Calculated properties

rock-salt LaS (Fm-3m) by revTPSS → formation energy -2.27 eV atom⁻¹; vs expt.: formation enthalpy = -456 kJ/mol (298 K)
Hf2ZnGa5 (Cmmm) by PET-MAD-S 1.6 (machine-learned potential) → formation energy -0.35 eV atom⁻¹
K2Sn2Se5 (C2/c) by r²SCAN → formation energy -0.86 eV atom⁻¹
Ag2CdSnTe4 (I-42m) by revTPSS (remark: doubtful: it includes the strain energy of another functional's geometry) → formation energy -0.12 eV atom⁻¹
BaAgAsS3 (C2/m) by r2SCAN+rVV10 → formation energy -0.95 eV atom⁻¹
Cm3TaO7 (Cmcm) by r2SCAN+rVV10 → formation energy -3.53 eV atom⁻¹
SnSb3 (R-3m) by SCAN+rVV10 → formation energy 0.00 eV atom⁻¹
Ag3Cu3Sn2 (Pmmm) by rev-vdW-DF2 (remark: doubtful: it includes the strain energy of another functional's geometry) → formation energy 0.08 eV atom⁻¹
LiAlSe2 (I-42d) by r²SCAN → formation energy -1.28 eV atom⁻¹
beta-NiGa by PET-OMATPES (a learned potential that was trained on r2SCAN), at its own relaxed structure and not DFT's → formation energy -0.36 eV atom⁻¹; vs expt.: formation enthalpy = -89.7 kJ/mol, or -0.465 eV per atom (by high-temperature direct synthesis calorimetry)
Lu4Sb2BiAs (R-3m), R-3m order with 20% unlike pairs by r²SCAN → formation energy -1.25 eV atom⁻¹
Ca3Sc2Bi4 (C2/m) by r2SCAN+rVV10 → formation energy -0.86 eV atom⁻¹